Ag2BaSiSe4 [I222] by r2SCAN → ΔHf -0.93 eV/atom
MgTb2BaO5 [Immm, orthorhombic] by r2SCAN (remark: 4f levels left out) → computed electronic band gap 3.44 eV
MoNbN [P3m1, trigonal] by PET-OMat-S (machine-learned potential) → compression modulus 224 GPa
TaKO3 [Pm-3m, cubic], -3.6% biaxial strain in the (001) plane by PBEsol → frequency of the lowest Γ-point optical mode (negative values denote imaginary frequencies) -200.4 cm⁻¹
Ra2KIO6 [C2/m, monoclinic] by r2SCAN → calculated density 7.09 g/cm^3, E_compound − E_competing phases -64 meV per atom, cohesive energy 4.11 eV/atom
Sc2Te [P4/nmm] by PBE → max. atomic moment 0.41 μ_B, magnetization 0.00 T, abs(P(EF)) 0.0 %, energy advantage of parallel spin alignment over the best alternative arrangement -1 meV per magnetic atom
Hg2CaLi3 [P6/mmm, hexagonal], wavelength: 555, thickness: 10 by PBEsol, for the best-conducting or the mean polarisation → energy of the first plasmon for the polarisation of highest conductivity or averaged over polarisations 4.14 eV
Cu2InAlO4 [R-3m] by PBEsol → ΔHf -1.57 eV/atom
ReO3 [Pmmm, orthorhombic] by PBEsol → average volume per atom 13.8 A^3/atom [expt.: ReO3 (Pm-3m): volume 13.02 Å³/atom (diffraction)]
Re47Sb [P-62m, hexagonal], no spin by r2SCAN → calculated density 20.74 g/cm^3, D(EF) 0.765 per eV per atom
GaIn3P4 [I-42m, tetragonal], start: r²SCAN by GW (G0W0@r2SCAN) → computed electronic band gap 1.64 eV [expt.: In0.75Ga0.25P (P63mc): band gap 1.6 eV (nanostructure, 10 K, photoluminescence assigned to band-to-band emission)]
ScCrF5 [C2/m] by PBEsol → computed direct band gap 1.91 eV
SrSe [Fm-3m, cubic], on the lattice of CaSe by PBEsol → directional harmonic mean hole mass ⟨1/mh*⟩⁻¹ 0.354 m_0
Al2CuAg [P4/mmm, tetragonal] by PET-OMat-S (machine-learned potential) → frequency of the lowest Γ-point optical mode (negative values denote imaginary frequencies) 51.90 cm⁻¹
As2Cl12Br2 [P-1, triclinic] by PBE+D3 → average volume per atom 31.2 A^3/atom
B2 AlCo [Pm-3m, cubic] by r2SCAN → calculated density 6.28 g/cm^3 [expt.: density 6.14 g/cm³ (B2, from lattice parameters)]
OsMnAs [P-62m, hexagonal] by r2SCAN, from the Fermi surface → mean plasma frequency 3.13 eV
Zr2CaKF11 [P-1, triclinic] by r2SCAN → calculated density 3.14 g/cm^3, cohesive energy 5.58 eV/atom
tetragonal perovskite CoBiO3 by r2SCAN+U fit to orders → magnon bandwidth from energy mapping 72 meV, θCW (fit to energies of magnetic configurations) -651 K, magnon speed from a fit to the energies of magnetic configurations 28.5 km s⁻¹
AlMg2KS4 [I-42m, tetragonal] by HSEsol → ΔHf -1.44 eV/atom
In2Tl2Te3 [R-3m, rhombohedral] by r2SCAN+rVV10 → net spin moment 0.00 Bohr magnetons per atom
W2TaMo [P4/mmm, tetragonal] by PBE → frequency of the lowest Γ-point optical mode (negative values denote imaginary frequencies) 144.5 cm⁻¹
Hf5Cu2S12 [R-3m, rhombohedral] by r2SCAN → computed electronic band gap 0.00 eV
NiO [Fm-3m], (110) surface, 5.7 Å film by LDA (remark: doubtful) → average nearest-neighbor distance 1.942 Å, film thickness measured between the outermost atomic centers 4.251 Å, minimum interatomic distance 1.892 Å
NbNaSiO5 [Cc, monoclinic] by at 0 K, r2SCAN → largest component of the clamped Pockels tensor 40.68 pm/V, maximum clamped electro-optic figure of merit n³r 331.7 pm/V, largest clamped electro-optic figure of merit n³r/ε with ε along the field 11.34 pm/V
GaMo4Se8 [R3m] by PBE → calculated density 6.62 g/cm^3, E_compound − E_competing phases 57 meV per atom, cohesive energy 4.35 eV/atom
Sn2InBa [P4/mmm, tetragonal] by r2SCAN → spectral width of the hyperbolic region 0.00 eV, C* 2, CIE L* 89, a* (CIE 1976 L*a*b*) 1, CIE b* -1, minimum principal-axis plasma energy ħω_p,min 6.25 eV
Al2BP3O12 [I-4, tetragonal] by HSE06 → computed direct band gap 8.03 eV
KYO2 [R-3m], on the lattice of KLaO2 by PET-OMAD-S (machine-learned potential) → compression modulus 45 GPa
Ru2NbAl [P4/mmm, tetragonal] by PBEsol → ΔHf -0.57 eV/atom
GaAuMg [P-62m, hexagonal], wavelength: 633, thickness: 10 by PBEsol → C* 2, flat-surface solar absorptance 27 %, T_vis (daylight, 10 nm thick film) 19 %, spectral width of the hyperbolic region 0.00 eV, ΔR between polarizations at 633 nm 19 points, mean absorption cross section per unit volume of a small sphere in water at wavelengths from 400 to 700 nm 11.5 μm² per μm³
WC [P63mc, hexagonal] by PBE → near-Fermi-level density of states (DOS, window half-width ≈ 0.2 eV) 0.249 states/eV per atom, average Fermi velocity 3.371 10⁵ m/s, arithmetic mean of the Voigt and Reuss shear moduli 64.99 GPa, Young's modulus E in the Hill approximation 180.2 GPa, elastic constant C11 336.8 GPa, elastic constant C12 180.1 GPa [expt.: WC (P-6m2): shear modulus 262 GPa (298 K); WC (hexagonal, P-6m2): Young's modulus 706 GPa]